| crystal | space group | system | functional | remark | result | experiment |
|---|---|---|---|---|---|---|
| In8GaBi6 | R-3 | - | r2SCAN+rVV10 | - | field gradient Vzz (Ga) 1.00 ×10²¹ V/m²; field gradient's asymmetry (Ga) 0.00; quadrupole coupling size (Ga) 4.12 MHz; highest NQR line (Ga) 2.06 MHz; field gradient Vzz (Bi) 8.21 ×10²¹ V/m²; field gradient's asymmetry (Bi) 0.79 | - |
| CuHg2AlTe4 | Pmn21 | - | r2SCAN+rVV10 | - | electron density of states mass 0.063 m_e; effective density of conduction states at 300 K 3.9e+17 per cm³; distance to the next conduction band 0.38 eV; hole mass 0.73 m_e; hole density of states mass 0.90 m_e; effective density of valence states at 300 K 2.1e+19 per cm³ | - |
| Sr2VN3 | C2/c | C incorporated on the N sublattice (C_N), at (0, 0.55, 0.25), Wyckoff 4e, for the growth condition that minimizes the defect's E_f | r2SCAN with HSE06 band edges | further charges may be stable | formation energy with Fermi level in mid gap 1.21 eV | - |
| Al2TeSe2 | I41md | interstitial Te | r2SCAN+rVV10 with HSE06 band edges | - | zero phonon line (hole capture at charge -1) 2.49 eV; relaxation energy (hole capture at charge -1) 0.55 eV; emission peak if radiative (hole capture at charge -1) 1.94 eV; emission width at 300 K (hole capture at charge -1) 0.41 eV | - |
| HoCu2In | Fm-3m | - | r2SCAN | metallic, and in good metals electrons carry most of the heat | bulk over shear modulus 2.14; longitudinal sound speed 4.07 km/s; transverse sound speed 2.18 km/s; mean sound speed 2.44 km/s; Debye temperature 279 K; minimum lattice thermal conductivity 0.69 W/(m K) | - |
| Cd2AgAlTe4 | I-42m | - | PBEsol | - | energy of formation -0.3 eV per atom | - |
| Rb3PdH5 | P4/mbm | Cu at an interstitial site (Cu_i) | r2SCAN with HSE06 band edges | - | unpaired electrons (charge +3) 0.00; unpaired electrons (charge +2) 1; unpaired electrons (charge +1) 0.00; unpaired electrons (charge 0) 1; unpaired electrons (charge -1) 0.00 | - |
| Ba6PdAg2Au | P21/c | - | r2SCAN | - | field gradient Vzz (Pd) -1.72 ×10²¹ V/m²; field gradient's asymmetry (Pd) 0.79; quadrupole coupling size (Pd) 27.4 MHz; highest NQR line (Pd) 7.50 MHz; field gradient Vzz (Ag) -3.41 ×10²¹ V/m²; field gradient's asymmetry (Ag) 0.91 | - |
| CuCoPtS4 | Imma | p-type transport | r2SCAN with spin–orbit coupling | The undoped crystal's own electrons and holes change the coefficient by 10 μV/K or more up to 10¹⁹ per cm³ at 600 K and up to 10²⁰ at 900 K, and the second set's often at heavier doping and lower temperature too. Those values, of which some even have their sign reversed, hang on the gap, and on giving electrons and holes the same relaxation time. r2SCAN usually makes a gap too narrow. HSE06 gives these bands a gap of 1.16 eV | highest power factor over relaxation time (300 K) 17 ×10¹⁰ W/(m K² s); highest power factor over relaxation time (600 K) 42 ×10¹⁰ W/(m K² s); highest power factor over relaxation time (900 K) 53 ×10¹⁰ W/(m K² s) | - |
| YZr2Zn3 | P4/mmm | - | r2SCAN | - | bulk modulus 94 GPa | - |
| LaVO4 | I41/a | - | r2SCAN | - | shear modulus 47.8 GPa; Young's modulus 128 GPa; Poisson ratio 0.34; density 5.22 g/cm³; hydrostatic bulk modulus 135 GPa; universal anisotropy index 0.61 | LaVO4 (P21/c): bulk modulus = 99 GPa (equation of state) |
| Suzuki phase Li6MgBr8 | - | - | r2SCAN+rVV10 | - | shear modulus 18 GPa; Young's modulus 44 GPa | - |
| ErMo2Al4 | I4/mmm | - | r2SCAN | metallic, and in good metals electrons carry most of the heat | bulk over shear modulus 1.52; longitudinal sound speed 6.42 km/s; transverse sound speed 3.80 km/s; mean sound speed 4.21 km/s; Debye temperature 487 K; minimum lattice thermal conductivity 1.2 W/(m K) | - |
| AgGaAl6 | P4/mmm | - | r2SCAN | - | states at the Fermi level 0.40 per eV per atom | - |
| IrCu3 | I4/mmm | - | LDA+SOC | doubtful: it includes the strain energy of another functional's geometry | energy of formation 0.1 eV per atom | - |
| Na2CrH2F8 | C2/m | - | r2SCAN+U | - | Curie Weiss temperature 0.56 K | - |